{"compound": "orthorhombic Li4CaB10O16(OH)4", "space_group": "Pnc2, #30", "method": "r2SCAN shifted to the HSE06 gap", "RI at 589 nm (along a)": 1.59, "refractive index n along [010] at λ = 589 nm": 1.60, "refractive index along the c axis at 589 nm": 1.57}
{"compound": "orthorhombic MnHf8Te6", "space_group": "Pmmn, #59", "method": "r2SCAN+rVV10", "ΔH_f [eV per atom]": -0.69}
{"compound": "amorphous Ge21Te14S65", "method": "r2SCAN+rVV10", "remark": "a learned potential made the glass", "density [g/cm^3]": 3.08}
{"compound": "tetragonal Al2LaPtGa", "space_group": "I4mm, #107", "method": "PBEsol", "bulk modulus [GPa]": 100}
{"compound": "Nd2Te3", "space_group": "Pnma", "system": "at 300 K", "method": "r2SCAN+rVV10", "percentage ratio of third-order to harmonic forces under classical thermal sampling": 18, "four-phonon share of heat-carrying phonon scattering in per cent": 8, "coherence contribution to lattice thermal conductivity in percent": 10}
{"compound": "Fm-3m NbN(100)/P4mm BaTiO3(100) interface", "method": "r2SCAN+rVV10", "remark": "this method failed a lab check: work of separation", "interfacial work of separation [J m-2]": 1.79}
{"compound": "orthorhombic TbCoSi2", "space_group": "Cmcm, #63", "method": "r2SCAN", "cell volume per atom [Å³ per atom]": 16.1, "lab value": "volume 16.33 Å³/atom (diffraction)"}
{"compound": "amorphous Ni51Cu30P19", "method": "r2SCAN", "remark": "a learned potential made the glass", "constant-volume specific heat (harmonic approximation, 500 K) [J/g·K]": 0.439, "constant-volume specific heat (harmonic approximation, 600 K) [J/g·K]": 0.444}
{"compound": "tetragonal Mg5AgSn4", "space_group": "P4/mmm, #123", "system": "Mössbauer signal from 119Sn nuclei", "method": "r2SCAN", "average isomer shift relative to CaSnO3 or SnO2 [mm/s]": 2.47}
{"compound": "trigonal ordered Si0.5Ge0.5", "space_group": "P3m1, #156", "system": "at a pressure of 1.5 GPa", "method": "r2SCAN", "remark": "without LO-TO splitting", "ω_max(Γ) [cm^-1]": 422, "lab value": "Si0.5Ge0.5 (diamond-type random alloy, Fd-3m): highest zone-centre phonon 490 cm⁻¹ (film, 300 K, Raman scattering)"}
{"compound": "tetragonal BaCa2BiAs", "space_group": "P4mm, #99", "method": "r2SCAN+rVV10", "cell volume per atom [Å³ per atom]": 39.9}
{"compound": "MgTi2O2(PO4)2", "space_group": "P21/c", "system": "Al on Mg's site", "method": "r2SCAN with HSE06 band edges", "remark": "further charges may be stable", "ZPL energy for hole capture by the 0 charge state [eV]": 3.86, "relaxation energy E_rel (hole capture, initial charge 0) [eV]": 0.92, "average phonon energy ⟨ħω⟩ for hole trapping at a defect of charge 0 [meV]": 104, "lower bound on the electron–phonon coupling strength (Huang–Rhys S) for hole capture at defect charge 0": 8.8, "classical barrier ΔE_b for non-radiative hole capture in the 0 charge state [eV]": 2.36, "peak emission energy E_em for hole capture at charge 0 (if radiative) [eV]": 2.94}